Q: What does r2SCAN meta-GGA give for Ca2Zn6In [P-3m1]?
A: The ΔEf is -0.28 eV per atom.

Q: What does r2SCAN meta-GGA give for Y5Au2Si2 [Cmce]?
A: The ΔEf is -0.84 eV per atom.

Task: estimate the r2SCAN meta-GGA result for WFe2Be [Fm-3m].
Answer: ΔEf 0.11 eV per atom

Task: estimate the r2SCAN meta-GGA result for NiIn6 [P4/mmm].
Answer: ΔEf -0.03 eV per atom

Q: What does r2SCAN meta-GGA give for La5Al2Bi [I4/mcm]?
A: The ΔEf is -0.56 eV per atom.

Q: What does r2SCAN meta-GGA give for Zr4O5N2 [P1]?
A: The ΔEf is -3.13 eV per atom.

Q: What does r2SCAN meta-GGA give for Ni2RhZnC [P4/mmm]?
A: The ΔEf is -0.07 eV per atom.

Q: What does PET-OMat-S (machine-learned potential) give for ScP [P6_3/mmc]?
A: The ΔEf is -1.39 eV per atom.
Experiment gives ScP (Fm-3m) a formation enthalpy of -343 kJ/mol (298 K, Knudsen effusion at 1767-2209 K).

Task: estimate the r2SCAN meta-GGA result for HfSnTe3 [R-3].
Answer: ΔEf -0.59 eV per atom

Q: What does r2SCAN+rVV10 give for Na5Sn2Bi [P4/mmm]?
A: The ΔEf is -0.28 eV per atom.

Q: What does rev-vdW-DF2 give for Nb10Sn7 [P-31m] (remark: doubtful: it includes the strain energy of another functional's geometry)?
A: The ΔEf is -0.11 eV per atom.

Q: What does PET-OMat-S (machine-learned potential) give for Ta6RhNi [Pm-3]?
A: The ΔEf is -0.19 eV per atom.

Q: What does r2SCAN meta-GGA give for YbZnGaAl2 [I4mm]?
A: The ΔEf is -0.45 eV per atom.

Task: estimate the r2SCAN meta-GGA result for Ag5ZnAl [Cmcm].
Answer: ΔEf 0.01 eV per atom

Q: What does r2SCAN meta-GGA give for TiMnRh2 [P4/mmm]?
A: The ΔEf is -0.75 eV per atom.

Task: estimate the r2SCAN+rVV10 result for K2GeAs2 [Ibam].
Answer: ΔEf -0.51 eV per atom